r²SCAN+U predicts that VSnO<sub>2</sub> (space group C2/m) (remark: without LO-TO splitting) has a top optical phonon of 568 cm⁻¹.

PET-OMat-S (machine-learned potential) predicts that Ca2Au (space group Cmce) (+1% uniaxial strain along [100], other dimensions held) (remark: without LO-TO splitting) has a top optical phonon of 166 cm⁻¹.

r²SCAN gives Ti<sub>4</sub>CaN<sub>6</sub> (space group Cmcm) (remark: without LO-TO splitting) a top optical phonon of 905 cm⁻¹.

r²SCAN+rVV10 predicts that SbSe<sub>2</sub> (space group C2/m) (remark: without LO-TO splitting) has a top optical phonon of 264 cm⁻¹.

Measurements on unstrained BaF2 (fluorite, Fm-3m) find a highest zone-centre phonon of 240.9 cm⁻¹ (single crystal, 300 K, Raman spectroscopy). GGA-PBEsol gives cubic BaF2 (space group Fm-3m) (+1.6% biaxial strain in the (110) plane) (remark: without LO-TO splitting) a top optical phonon of 240 cm⁻¹.

r²SCAN predicts that Bi<sub>13</sub>O<sub>20</sub> (space group P23) (remark: without LO-TO splitting) has a top optical phonon of 650 cm⁻¹.

GGA-PBEsol gives ordered ScSe<sub>0.5</sub>Te<sub>0.5</sub> (space group R-3m) (remark: without LO-TO splitting) a top optical phonon of 257 cm⁻¹.

HISS gives D019 GaFe<sub>3</sub> (+1.6% uniaxial strain along [0001]) (remark: doubtful; without LO-TO splitting) a top optical phonon of 280 cm⁻¹.

r²SCAN+rVV10 predicts that Rb2HgSnTe4 (space group I-42m) (remark: without LO-TO splitting) has a top optical phonon of 189 cm⁻¹.

r²SCAN+U gives SnNiSbO<sub>6</sub> (space group C2/c) (remark: without LO-TO splitting) a top optical phonon of 693 cm⁻¹.

GGA-PBEsol predicts that ordered Ba<sub>0.5</sub>Ca<sub>0.5</sub>AgSn (space group Imm2) (-1.5% biaxial strain in the (100) plane) (remark: without LO-TO splitting) has a top optical phonon of 160 cm⁻¹.

r²SCAN gives RhLaGe<sub>2</sub> (space group Cmcm) (remark: without LO-TO splitting) a top optical phonon of 253 cm⁻¹.

Experimentally, unstrained ZnGeP2 (I-42d) has a highest zone-centre phonon of 399 cm⁻¹ (optical phonon spectroscopy). r²SCAN gives chalcopyrite-type ZnGeP<sub>2</sub> (+3.38% shear strain between [100] and [001]) (remark: without LO-TO splitting) a top optical phonon of 396 cm⁻¹.

r²SCAN predicts that ordered In<sub>0.5</sub>Al<sub>0.5</sub>P (space group P-4m2) (remark: without LO-TO splitting) has a top optical phonon of 414 cm⁻¹.

HSE gives ordered In<sub>0.4</sub>Ga<sub>0.4</sub>Al<sub>0.2</sub>As (space group I-4m2) (+1.6% biaxial strain in the (001) plane) (remark: without LO-TO splitting) a top optical phonon of 359 cm⁻¹.

r²SCAN predicts that CaLaO<sub>4</sub> (space group Cm) (remark: without LO-TO splitting) has a top optical phonon of 1137 cm⁻¹.